DFT results

Q: What does r2SCAN+rVV10 give for Cmcm TiSi2(010) on F-43m BP(110) (remark: this method failed a lab check: work of separation)?
A: The work of separation is 2.42 J/m².

Q: What does r2SCAN+rVV10 shifted to the HSE06 gap give for LiCaBi in P-62m?
A: The calculated onset above band gap is 0.14 eV, the onset of direct absorption at 10 per μm is 2.30 eV, the direct absorption at 589 nm is 4.3 per μm and the efficiency of an ideal solar cell 0.5 μm thick by direct absorption is 26.2 %.

Q: What does r2SCAN give for Ba2Br5 in Ibam (remark: without LO-TO splitting)?
A: The highest zone-center phonon frequency is 151 cm⁻¹.

Q: What does r2SCAN give for RbCdF3 in R-3c?
A: The field gradient Vzz (Rb) is 0.75 ×10²¹ V/m², the field gradient's asymmetry (Rb) is 0.00, the quadrupole coupling size (Rb) is 2.41 MHz, the highest NQR line (Rb) is 1.20 MHz, the field gradient Vzz (Cd) is 0.54 ×10²¹ V/m² and the field gradient's asymmetry (Cd) is 0.00.

Q: What does r2SCAN give for LiCuGa2Se4 in I-42m?
A: The energy above hull is 20 meV/atom, the cohesive energy is 3.45 eV/atom and the density is 4.89 g/cm³.

Q: What does r2SCAN give for the F 1s core level of BaZnF4 in Cmc21 (reference: LiF, in space group 225)?
A: The binding energy shift is 0.46 eV, the initial state part of the shift is 1.42 eV and the screening part of the shift is -0.97 eV.

Q: What does BEEF-vdW give for a (100) slab of LuCoH3 in Cmcm (7.1 Å film)?
A: The surface ionization energy is 3.66 eV.

Q: What does PBEsol give for a neutral Li interstitial in CsClF6 in R-3 (24-atom cell, from the pure elements)?
A: The formation energy is -3.54 eV.

Q: What does PBEsol give for Y4Zn3Ga in R-3m (+2.4% uniaxial strain along [1-100])?
A: The volume is 22.1 Å³ per atom.

Q: What does PBEsol give for IrPtCu2 in P4mm (remark: without LO-TO splitting)?
A: The highest zone-center phonon frequency is 245 cm⁻¹.

Q: What does r2SCAN+rVV10 shifted to the HSE06 gap give for Ca4SbTe2I in I4/mmm?
A: The calculated onset above band gap is 0.20 eV, the onset of direct absorption at 10 per μm is 2.66 eV, the direct absorption at 589 nm is 2.3 per μm and the efficiency of an ideal solar cell 0.5 μm thick by direct absorption is 20.1 %.

Task: estimate the PET-OMat-S (machine-learned potential) result for Ca3Cu3Ga6Sn2Si in C2.
Answer: volume 20.2 Å³ per atom

Task: estimate the r2SCAN result for a (001) slab of Y2AuIn in P4/mmm (terminated by Y over Au).
Answer: work function 3.31 eV

Q: What does MACE-MPA-0 (machine-learned potential) give for Ti4AlCN2 in P-6m2?
A: The formation energy is -1.15 eV per atom.

Task: estimate the r2SCAN+rVV10 shifted to the HSE06 gap result for C20H22N4O6 in P-1.
Answer: refractive index at long wavelengths 1.83, electronic permittivity 3.33, refractive index at 589 nm 1.92, birefringence at long wavelengths 0.356, birefringence at 589 nm 0.476 and Abbe number 10

Task: estimate the r2SCAN result for CeScO2Se in P4mm.
Answer: quadrupole coupling size (O) 0.804 MHz, highest NQR line (O) 0.237 MHz, field gradient Vzz (Se) 3.97 ×10²¹ V/m² and field gradient's asymmetry (Se) 0.22

Task: estimate the r2SCAN result for the Mössbauer signal from 193Ir nuclei in ScRhIr2B2 in Cmmm.
Answer: isomer shift against Ir metal (Ir) -0.07 mm/s

Q: What does r2SCAN+rVV10 give for TmTe3 in Cmcm?
A: The width of hyperbolic range is 2.00 eV and the mean interband ε2 from 800 to 2500 nm is 17.

Q: What does r2SCAN give for BaSr3Mg8 in R3m?
A: The states at the Fermi level per eV per atom of its element (Ba 5d) is 1.53 and the states at the Fermi level per eV per atom of its element (Sr 4d) is 1.22.

Task: estimate the HSE06 result for Na4GeO4 in P-1.
Answer: calculated least direct gap 4.75 eV and calculated band gap with spin-orbit coupling 4.66 eV

Q: What does r2SCAN with HSE06 band edges give for a H interstitial defect in β-RbSmMo2O8 (in the growth that favours it most)?
A: The formation energy with Fermi level in mid gap is 0.42 eV.

Q: What does r2SCAN give for MgAgZn2Se4 in I-42m?
A: The lowest optical phonon at the zone centre (negative if imaginary) is 52.53 cm⁻¹.

Q: What does r2SCAN+rVV10 give for PtS2 in R-3m (at 300 K)?
A: The lattice thermal conductivity is 110 W/(m K), the isotopically pure lattice thermal conductivity is 110 W/(m K), the lattice thermal conductivity in 100 nm grains is 29 W/(m K), the lattice thermal diffusivity is 60 mm²/s, the isochoric heat capacity is 1.83 MJ/(m³ K) and the heat capacity weighted anharmonic linewidth percent of frequency is 0.23.
Measurements on PtS2 (P-3m1) find a thermal conductivity of 85.6 W/(m K) (film, 4 nm, in the basal plane, 295 K, optothermal Raman).

Task: estimate the r2SCAN+rVV10 result for CuPdBr4 in C2/m.
Answer: nearest neighbours (Cu–Br) 2.41 Å and nearest neighbours (Pd–Br) 2.45 Å